When Tm(OH)3 (P63/m, 14 atoms per cell) is measured, the cell volume is 117.8 Å³, or 8.41 Å³ per atom.
Researchers measured Co2VGa (Heusler, Fm-3m, Z = 4) and found that its cell volume is 193 Å³, or 12.06 Å³ per atom.
Researchers measured Cu2ZnSnS4 (kesterite, I-4, 16 atoms per cell, X-ray powder diffraction) and found that its cell volume is 320.2 Å³, or 20.01 Å³ per atom.
When Cs3YF6 (tetragonal, I4/mmm, Z = 2) is measured, the cell volume is 464.3 Å³, or 23.21 Å³ per atom.
When SrMoO4 (H0_4 type, I41/a, 24 atoms per cell) is measured, the cell volume is 346.8 Å³, or 14.45 Å³ per atom.
Researchers measured C3H5O3N10 (P-1, Z = 2, 173 K, diffraction) and found that its cell volume is 415.2 Å³, or 9.89 Å³ per atom.
When Mg (hexagonal, P63/mmc, 2 atoms per cell) is measured, the cell volume is 46.22 Å³, or 23.11 Å³ per atom.
Researchers measured CoMnSn (Ni2In type, P63/mmc, 6 atoms per cell, 80 K, X-ray powder diffraction) and found that its cell volume is 83.52 Å³, or 13.92 Å³ per atom.
When ZrZn2 (MgCu2 type (C15), Fd-3m, 24 atoms per cell) is measured, the cell volume is 404.2 Å³, or 16.84 Å³ per atom.
When LiCoO2 (R-3m, hexagonal axes, 12 atoms per cell) is measured, the cell volume is 96.42 Å³, or 8.03 Å³ per atom.
Researchers measured TiRu (Pm-3m, Z = 1, diffraction) and found that its cell volume is 28.93 Å³, or 14.47 Å³ per atom.
Researchers measured NaSbF6 (cubic, Fm-3m, 32 atoms per cell, single crystal) and found that its cell volume is 551.6 Å³, or 17.24 Å³ per atom.
Researchers measured La2CrO6 (C2/c, Z = 4, diffraction) and found that its cell volume is 513.4 Å³, or 14.26 Å³ per atom.
When CaAgP (P-62m, Z = 3, powder, Guinier X-ray diffraction) is measured, the cell volume is 179.4 Å³, or 19.93 Å³ per atom.
When Fe2Mo3O8 (P63mc, Z = 2, single crystal, 300 K, synchrotron single-crystal XRD) is measured, the cell volume is 291.6 Å³, or 11.21 Å³ per atom.
When CeCo2Ge2 (ThCr2Si2-type tetragonal, I4/mmm, 10 atoms per cell, 300 K, powder x-ray diffraction) is measured, the cell volume is 171.1 Å³, or 17.11 Å³ per atom.
Researchers measured TaB2 (AlB2 type, P6/mmm, 3 atoms per cell) and found that its cell volume is 26.94 Å³, or 8.98 Å³ per atom.
When TbB2Ru3 (P6/mmm, 6 atoms per cell, diffraction) is measured, the cell volume is 78.71 Å³, or 13.12 Å³ per atom.
When CeCu2Ge2 (I4/mmm, Z = 2, 1.5 K, neutron powder diffraction) is measured, the cell volume is 174.3 Å³, or 17.43 Å³ per atom.
When KVAsO5 (Pna21, Z = 8, 150 K, diffraction) is measured, the cell volume is 915.9 Å³, or 14.31 Å³ per atom.
When NiBi (NiAs type, P63/mmc, 4 atoms per cell) is measured, the cell volume is 76.75 Å³, or 19.19 Å³ per atom.
Researchers measured Mn3Ga (D0_22, I4/mmm, 8 atoms per cell, polycrystal, annealed at 400 C, XRD Rietveld refinement) and found that its cell volume is 108.7 Å³, or 13.59 Å³ per atom.
When KSi (P-43n, Z = 32) is measured, the cell volume is 2010 Å³, or 31.40 Å³ per atom.
When Ag3AuTe2 (petzite (cubic), I4132, Z = 8, 298 K, natural specimen, X-ray diffraction) is measured, the cell volume is 1118 Å³, or 23.30 Å³ per atom.